hcp Ir [P63/mmc], -2% biaxial strain in the (0001) plane
functional: SevenNet-0 (machine-learned potential)
remark: without LO-TO splitting
ω_max(Γ): 102 cm^-1

Hf-Ni-Sn compound HfNiSn [F-43m], on the lattice of HfPdSn
functional: r2SCAN meta-GGA
remark: without LO-TO splitting
ω_max(Γ): 182 cm^-1

B1 CsCl
functional: DFT (PBEsol)
remark: without LO-TO splitting
ω_max(Γ): 98 cm^-1
measured: CsCl (Pm-3m): highest zone-centre phonon 101 cm⁻¹ (film, far-infrared transmission)

calcium magnesium tungsten oxide Ca2MgWO6 [R3]
functional: r2SCAN meta-GGA
remark: without LO-TO splitting
ω_max(Γ): 850 cm^-1
measured: Ca2MgWO6 (P21/c): highest zone-centre phonon 836 cm⁻¹ (powder, Raman)

cadmium zinc selenide CdZn4Se5 [I-4m2]
functional: r2SCAN meta-GGA
remark: without LO-TO splitting
ω_max(Γ): 236 cm^-1

Si2N2O [Cmc21], at 4 GPa
functional: DFT (PBEsol)
remark: without LO-TO splitting
ω_max(Γ): 1069 cm^-1

B4 ZnO
functional: WC
remark: without LO-TO splitting
ω_max(Γ): 547 cm^-1
measured: highest zone-centre phonon 551.7 cm⁻¹ (single crystal, 10 K, inelastic neutron scattering)

rubidium lanthanum sulfide RbLaS2 [R-3m]
functional: PET-OMAD-S (machine-learned potential)
remark: without LO-TO splitting
ω_max(Γ): 202 cm^-1